Q: What does r2SCAN+rVV10 give for the (01-1) facet of Nb2S9 in P-1 (top layer 3 S, then S)?
A: The surface energy is 0.1 J/m².

Q: What does PET-OMat-S (machine-learned potential) give for BaSc2Zn2 in Cmmm?
A: The volume is 27 Å³ per atom.

Task: estimate the r2SCAN result for Sn6AuPd8 in R-3.
Answer: resistivity times mean free path along worst axis 14.5 ×10⁻¹⁶ Ω m²

Q: What does r2SCAN+U give for NiCu2SiO5 in C2/m?
A: The gap slope with pressure is 0.7 meV/GPa, the theoretical gap slope with log volume is -0.09 eV, the theoretical least direct gap slope with log volume is -0.23 eV, the log moment slope with log volume is 0.06 and the hydrostatic bulk modulus is 123 GPa.

Task: estimate the r2SCAN result for Ni6Ca2P5 in Pmmn.
Answer: net moment 0.0 μB per atom

Q: What does r2SCAN give for GdLiCl4 in I41/a?
A: The other spins edge below the valence band top is 0.02 eV and the other spins edge above the conduction band bottom is 1.27 eV.

Q: What does r2SCAN + spin-orbit coupling give for electrons in InSe in I4/mmm (remark: The undoped crystal's own electrons and holes change the coefficient by 10 μV/K or more up to 10²⁰ per cm³ at 300 K, up to 10²⁰ at 600 K and up to 10²⁰ at 900 K, and the second set's often at heavier doping and lower temperature too. Those values hang on the overlap, and on giving electrons and holes the same relaxation time. r2SCAN can close a real gap. HSE06 gives these bands a gap of 0.13 eV)?
A: The Seebeck coefficient at 900 K (doping 1e+18 per cm³) is -27 μV/K, the Seebeck coefficient at 900 K (doping 1e+19 per cm³) is -32 μV/K, the Seebeck coefficient at 900 K (doping 1e+20 per cm³) is -72 μV/K and the Seebeck coefficient at 900 K (doping 1e+21 per cm³) is -61 μV/K.

Q: What does PBEsol give for alpha-vanadium pentoxide in Pmmn (-1% isotropic strain within the (001) plane)?
A: The volume is 13 Å³ per atom.
As measured, unstrained V2O5 (Pmmn) has a volume of 12.91 Å³/atom (diffraction).

Q: What does r2SCAN give for Ba3H5Cl in Cmcm?
A: The volume is 21 Å³ per atom.

Q: What does r2SCAN give for Ga3ZnCa3Ge2 in P-62m?
A: The permittivity at 633 nm (ε1) is 2.8 and the permittivity at 633 nm (ε2) is 38.

Q: What does r2SCAN+U give for In2CuKO4 in P-3m1?
A: The energy of formation is -1.7 eV per atom.

Q: What does r2SCAN give for Sc8CTe4S3 in R-3m?
A: The theoretical band gap is 0.0 eV.

Q: What does r2SCAN give for Co7Zr4Si6 in Im-3m?
A: The largest atomic moment is 0.37 μB, the magnetisation is 0.04 T, the size of the spin polarisation at Fermi level is 63 % and the lead of parallel spins over the best other order is 10 meV per magnetic atom.

Task: estimate the HSE06 result for TlAgInCl6 in C2.
Answer: theoretical least direct gap 1.15 eV and theoretical band gap with spin-orbit coupling 1.09 eV

Q: What does r2SCAN give for IrSb2 in P21/c?
A: The strongest infrared line is 172 cm-1, the strongest infrared line's intensity is 244 km/mol, the total infrared intensity is 926 km/mol and the highest polar longitudinal frequency is 234 cm-1.

Q: What does r2SCAN give for PtTi7 in Fm-3m?
A: The volume is 17 Å³ per atom.

Task: estimate the r2SCAN+rVV10 result for C8H6BrN in P-1.
Answer: quadrupole coupling size (Br) 571 MHz and highest NQR line (Br) 286 MHz

Task: estimate the LDA+SOC result for neptunium (Np) in Im-3m.
Answer: density of states within about 0.2 eV of the Fermi level 3.551 states/eV per atom and mean Fermi velocity 2.520 10⁵ m/s

Task: estimate the r2SCAN+rVV10 result for Ba6GaI5 in C2/m.
Answer: theoretical band gap with spin-orbit coupling 0.00 eV

Q: What does r2SCAN + spin-orbit coupling give for positive charge carriers (holes) in PbYb3O in Pm-3m (remark: The undoped crystal's own electrons and holes change the coefficient by 10 μV/K or more up to 10²¹ per cm³ at 300 K, up to 10²¹ at 600 K and up to 10²¹ at 900 K, and the second set's often at heavier doping and lower temperature too. Those values, of which some even have their sign reversed, hang on the overlap, and on giving electrons and holes the same relaxation time. r2SCAN can close a real gap; The holes are so heavy that they may hop rather than move in bands, which the calculation assumes)?
A: The Seebeck coefficient at 300 K (doping 1e+18 per cm³) is -65 μV/K, the Seebeck coefficient at 300 K (doping 1e+19 per cm³) is -65 μV/K, the Seebeck coefficient at 300 K (doping 1e+20 per cm³) is -66 μV/K and the Seebeck coefficient at 300 K (doping 1e+21 per cm³) is -72 μV/K.

Task: estimate the r2SCAN+rVV10 with HSE06 band edges result for interstitial H in Cu2InAlTe4 in I-42m (in the growth that favours it most).
Answer: formation energy with Fermi level at valence band top (charge +1) 1.34 eV and formation energy with Fermi level at valence band top (charge -1) 2.39 eV

Task: estimate the r2SCAN result for Lu2H3 in P42/mcm.
Answer: density 9.34 g/cm³, energy above competing phases 30 meV/atom, cohesive energy 3.79 eV/atom and states at Fermi level 0.23 per eV per atom

Q: What does BEEF-vdW give for the (010) facet of ordered Ga0.5Al0.5As0.5Sb0.5 in Pmc21 (thickness t = 14.4 Å)?
A: The surface electron affinity is 4.4 eV.

Q: What does r2SCAN give for Cu3Pt4Pd2 in P3m1?
A: The reflectance (450 nm) is 62 %, the reflectance (550 nm) is 67 %, the reflectance (633 nm) is 70 % and the reflectance (650 nm) is 70 %.

Q: What does r2SCAN give for Au4AgPd4 in I4/mmm?
A: The reflectance (450 nm) is 52 %, the reflectance (550 nm) is 58 %, the reflectance (633 nm) is 62 % and the reflectance (650 nm) is 62 %.

Q: What does r2SCAN give for Sc4Ru3Rh in I4/mmm?
A: The energy of formation is -0.7 eV per atom.

Task: estimate the r2SCAN+rVV10 result for the AuSn(0001)/GdNbO4(010) interface (remark: this method failed a lab check: work of separation).
Answer: work of separation 0.287 J/m²

Q: What does a dielectric-dependent hybrid + spin-orbit coupling give for SrxPb1−xSnO3 (x = 0.5)/BaZrxTi1−xO3 (x = 0.5) grown on BaZr0.5Ti0.5O3(001) (remark: this method failed a lab check: barrier for electrons)?
A: The electron barrier from the first layer into the second is 0.551 eV.

Task: estimate the r2SCAN+rVV10 result for the MgAl2O4(110)/K2Te(110) interface.
Answer: work of separation 0.77 J/m², shortest distance across 2.52 Å and interface dipole 1.43 eV

Q: What does r2SCAN give for alpha-zinc orthovanadate (at 300 kelvin)?
A: The cubic forces at classical thermal displacements percent of harmonic is 15, the four phonon percent of heat carrying phonons scattering is 9 and the tunnelling percent of conductivity is 17.

Task: estimate the r2SCAN result for CoBa3C4 in C2/m.
Answer: mean field temperature 301 K, Curie Weiss temperature 120 K and magnon bandwidth 289 meV

Task: estimate the HSE06 result for an Al_i center in melt-quenched amorphous Sc2O3 (average over sites) (remark: this method failed its lab check; a learned potential made the glass; only 2 of 5 sites gave a value).
Answer: effective correlation energy U (charge +2) -1.17 eV